Simulation summary

With PBEsol+D3, we obtain for NaF2 (C2/m) a volume of 12.6 Å³ per atom.
Calculations on Ba2HgS5 (Pnma) with r2SCAN meta-GGA yield a volume of 28.1 Å³ per atom. In experiments on it, the volume is 27.67 Å³/atom (293 K, diffraction).
Calculations on zinc-blende CdS (+0.8% uniaxial deformation along [111]) with r2SCAN meta-GGA yield a volume of 25.5 Å³ per atom. In experiments on unstrained CdS (F-43m), the volume is 24.81 Å³/atom (diffraction).
With DFT (PBEsol), we obtain for rock-salt InAs (Fm-3m) a volume of 22.5 Å³ per atom. Measurements on InAs (F-43m) find a volume of 27.79 Å³/atom (diffraction).
With r2SCAN meta-GGA, we obtain for La2CoNiS6 (R-3) a volume of 18.7 Å³ per atom.
Calculations on SrMgAu2Si (I-4m2) with r2SCAN meta-GGA yield a volume of 21.6 Å³ per atom.
With DFT (PBEsol), we obtain for RhPd3 (I4/mmm) a volume of 14.3 Å³ per atom.
Calculations on LiCaAl3N4 (I4_1/a) with r2SCAN meta-GGA yield a volume of 11.1 Å³ per atom. In the lab, it shows a volume of 11.13 Å³/atom (293 K, diffraction).
With r2SCAN meta-GGA, we obtain for NbMo3V8 (P-4m2) a volume of 14.4 Å³ per atom.
Calculations on NbBr5 (P-1) with HSE06 hybrid DFT yield a volume of 41.0 Å³ per atom. In the lab, it shows a volume of 30.28 Å³/atom (215 K, diffraction).
Calculations on Ag9Zn2Si2 (I-43m) with r2SCAN meta-GGA yield a volume of 16.4 Å³ per atom.
Calculations on MgSc2O (R-3m) with HISS yield a volume of 17.1 Å³ per atom.
With r2SCAN meta-GGA, we obtain for W2N3 (P3_1) a volume of 10.9 Å³ per atom.
With HSE06+D3, we obtain for InSeCl7 (P1) (pressurized to 4 GPa) a volume of 24.2 Å³ per atom.
Calculations on NaAl4Mo3Re4O27 (Pmc2_1) with r2SCAN meta-GGA yield a volume of 12.9 Å³ per atom.
Calculations on MgCd3Zr4Bi4 (Amm2) with r2SCAN meta-GGA yield a volume of 25.2 Å³ per atom.
With r²SCAN+rVV10, we obtain for CH3Cl (Cmc21) a volume of 11.2 Å³ per atom.
With r2SCAN meta-GGA, we obtain for HfZrNi2Cu2In2 (P-4m2) a volume of 15.7 Å³ per atom.
Calculations on Sr2SnGeSe5 (Cmc2_1) with r²SCAN+rVV10 yield a volume of 27.3 Å³ per atom.
With SevenNet-0 (machine-learned potential), we obtain for ErAl2 (Fd-3m) a volume of 19.9 Å³ per atom.
Calculations on Pd3GaSn2 (Cmcm) with r2SCAN meta-GGA yield a volume of 18.8 Å³ per atom.
With r²SCAN+rVV10, we obtain for NiPS4 (C2/m) a volume of 17.4 Å³ per atom.
With DFT (PBEsol), we obtain for bct Sn (I4/mmm) a volume of 26.2 Å³ per atom. As measured, it has a volume of 29.51 Å³/atom (diffraction).
With r²SCAN+rVV10, we obtain for C15H14N2O2S (P-1) a volume of 9.8 Å³ per atom.